Experimental results

CaAl2SiO4(OH)4 (chantalite, I41/a, 64 atoms per cell) was studied experimentally, and its conventional cell volume equals 571 Å³.
As measured, SrB4H20N2 (Aea2, Z = 4, 344 K, diffraction) is found to have a conventional cell volume of 1000 Å³.
As measured, Pd2OCl2 (I41/amd, Z = 4) is found to have a conventional cell volume of 393 Å³.
Rb3Ge4Au (Pmmn, Z = 2, diffraction) was studied experimentally, and its conventional cell volume equals 523 Å³.
As measured, Mo6PbCl14 (Pn-3, Z = 4, diffraction) is found to have a conventional cell volume of 2160 Å³.
Ti2N (P42/mnm, Z = 2, database) was studied experimentally, and its conventional cell volume equals 74 Å³.
Mg3Si2O5(OH)4 (lizardite-2H1, P63cm, Z = 2, single crystal, X-ray diffraction) was studied experimentally, and its conventional cell volume equals 356 Å³.
CoSb (hexagonal, P63/mmc, 4 atoms per cell, X-ray powder diffraction) was studied experimentally, and its conventional cell volume equals 68 Å³.
FeBiO3 (R3c, hexagonal axes, Z = 6, 298 K, diffraction) was studied experimentally, and its conventional cell volume equals 374 Å³.
As measured, Gd3Ni (Pnma, 16 atoms per cell, diffraction) is found to have a conventional cell volume of 428 Å³.
As measured, Li3Sb (Fm-3m, 16 atoms per cell, powder) is found to have a conventional cell volume of 284 Å³.
As measured, Zr2Ni2Sn (P4/mbm, 10 atoms per cell, diffraction) is found to have a conventional cell volume of 170 Å³.
As measured, OsTe2 (C2, Pa-3, Z = 4) is found to have a conventional cell volume of 265 Å³.
NaCrS2 (R-3m, hexagonal axes, 12 atoms per cell, 300 K, diffraction) was studied experimentally, and its conventional cell volume equals 213 Å³.
NaS2NO4F2 (P21/c, 40 atoms per cell, 298 K, diffraction) was studied experimentally, and its conventional cell volume equals 580 Å³.
AgPH6C6N4F6 (P-1, Z = 1, 298 K, diffraction) was studied experimentally, and its conventional cell volume equals 272 Å³.
SiC (α, hexagonal, P63mc, Z = 2) was studied experimentally, and its conventional cell volume equals 41 Å³.
K2ScSi2O6F (P42/mnm, Z = 4, 293 K, diffraction) was studied experimentally, and its conventional cell volume equals 668 Å³.
As measured, SiO2 (Cc, 24 atoms per cell, diffraction) is found to have a conventional cell volume of 354 Å³.
UGa5Ni (P4/mmm, 7 atoms per cell, diffraction) was studied experimentally, and its conventional cell volume equals 121 Å³.
As measured, LiSi (I41/a, Z = 16, 293 K, diffraction) is found to have a conventional cell volume of 502 Å³.
C (graphite, rhombohedral, R-3m, hexagonal axes, 6 atoms per cell) was studied experimentally, and its conventional cell volume equals 53 Å³.
LaTiGe3 (P63/mmc, Z = 2, powder X-ray diffraction) was studied experimentally, and its conventional cell volume equals 203 Å³.
As measured, HoB2 (AlB2 type, P6/mmm, Z = 1, X-ray powder diffraction) is found to have a conventional cell volume of 35 Å³.
RbUAgSe3 (Cmcm, Z = 4, 153 K, diffraction) was studied experimentally, and its conventional cell volume equals 679 Å³.
As measured, C6H12ON4S (P-1, Z = 2, 100 K, diffraction) is found to have a conventional cell volume of 446 Å³.
Co (Fm-3m, 4 atoms per cell) was studied experimentally, and its conventional cell volume equals 44 Å³.
As measured, Nb5Ge3 (α, Mo5Si3 type, I4/mcm, Z = 4) is found to have a conventional cell volume of 531 Å³.
NaH5C6PO3 (C2/c, 128 atoms per cell, 110 K, diffraction) was studied experimentally, and its conventional cell volume equals 1340 Å³.
Tm2O3 (cubic C-type (bixbyite), Ia-3, 80 atoms per cell) was studied experimentally, and its conventional cell volume equals 1150 Å³.
As measured, C18H12CoN2S2 (P21/c, Z = 2, 112 K, diffraction) is found to have a conventional cell volume of 693 Å³.
As measured, U3Ni3Sn4 (cubic Y3Au3Sb4-type, I-43d, Z = 4, single crystal, single-crystal X-ray diffraction) is found to have a conventional cell volume of 819 Å³.